DFT results

Tellurium at the antimony position in As3SbSe6 in P2_1/m was studied in r2SCAN+rVV10 with HSE06 band edges, where its ZPL (h⁺ capture at q = 0) equals 0.67 eV, its structural relaxation energy after a defect of charge 0 captures a hole equals 0.51 eV, its mean energy of the phonons coupled to hole capture by a centre of charge 0 equals 9 meV, its S (Huang–Rhys, lower bound) for h⁺ capture at q = 0 equals 55.1 and its classical hole capture barrier (q = 0) equals 0.01 eV.
alpha-Ti (under biaxial strain of -2.4% in the (10-10) plane) was studied in PBEsol+DMFT, where its theoretical bandgap energy equals 0.0 eV. As measured, unstrained Ti (P63/mmc) has a band gap of 0 eV (a metal, no gap).
Within HSE06 + SOC, the InAs1−xPx (x = 0.4375)/InAs heterojunction, pseudomorphic on InAs(001) is found to have a band offset CBM(second layer) − CBM(first layer) of -0.199 eV, a band offset VBM(first layer) − VBM(second layer) of -0.109 eV, a theoretical band gap E_g of the first layer of 0.607 eV and a theoretical band gap E_g of the second layer of 0.300 eV.
Within hybrid DFT (HSE06), K3ScCr2S6 in C2/m is found to have a theoretical smallest direct gap of 2.82 eV.
C24H18N10O10 in P-1 was studied in r2SCAN+rVV10, where its energy above the convex hull equals 435 meV atom⁻¹, its cohesive energy of the solid equals 5.00 eV/atom and its mass density equals 1.67 g/cm3.
Pt2VZn in P4/mmm was studied in DFT (r2SCAN), where its density of electronic states at ε_F equals 0.36 per eV per atom.
Within DFT (r2SCAN), NbRu3Ta6 in P2_1/m is found to have a density of electronic states at ε_F of 0.48 per eV per atom.
Within r2SCAN+rVV10, C15H15CuN2O6P in P-1 is found to have an E_form of -0.4 eV/atom.
Au3In2Sn2 in C2/m was studied in DFT (r2SCAN), where its Fermi-level DOS projected onto Au 5d orbitals (per eV per Au atom) equals 0.087, its Fermi-level DOS projected onto In 5s orbitals (per eV per In atom) equals 0.14, its Fermi-level DOS projected onto In 5p orbitals (per eV per In atom) equals 0.32, its Fermi-level DOS projected onto Sn 5s orbitals (per eV per Sn atom) equals 0.073 and its Fermi-level DOS projected onto Sn 5p orbitals (per eV per Sn atom) equals 0.53.
Within hybrid DFT (HSE06), Li on Zr's site in ZrO2 in P42/nmc (remark: further charges may be stable) is found to have an E(-1/+2) - E_VBM of 1.27 eV, an E_CBM - E(-1/+2) of 4.46 eV, an E(-3/-1) - E_VBM of 1.81 eV and an E_CBM - E(-3/-1) of 3.92 eV.
Cs3Li2GaMo4O16 in I-42d was studied in DFT (r2SCAN), where its average Cs Bader charge equals 0.91 e, its average Li Bader charge equals 0.90 e, its average Ga Bader charge equals 2.00 e, its average Mo Bader charge equals 2.70 e and its average O Bader charge equals -1.08 e.
N on O's site in tetragonal PbTiO3 in P4mm (site 2c at 0.5 0 0.35, in the growth that favours it most) was studied in r2SCAN with HSE06 band edges, where its defect formation energy E^f for a mid-gap Fermi level equals 2.34 eV.